Calculations on tetragonal YTl₂O (P4/nmm, #129) with r²SCAN yield a volume of 22.2 Å³/atom. Calculations on orthorhombic MoAl₃ (Immm, #71) with r²SCAN yield a volume of 15.0 Å³/atom. As measured, MoAl3 (Cm) has a volume of 15.11 Å³/atom (diffraction). Calculations on tetragonal HfRh₂Pt (P4/mmm, #123) with r²SCAN yield a volume of 15.3 Å³/atom. Calculations on Fe3Br5F2 (P2/m) with r2SCAN+U yield a volume of 25.1 Å³/atom.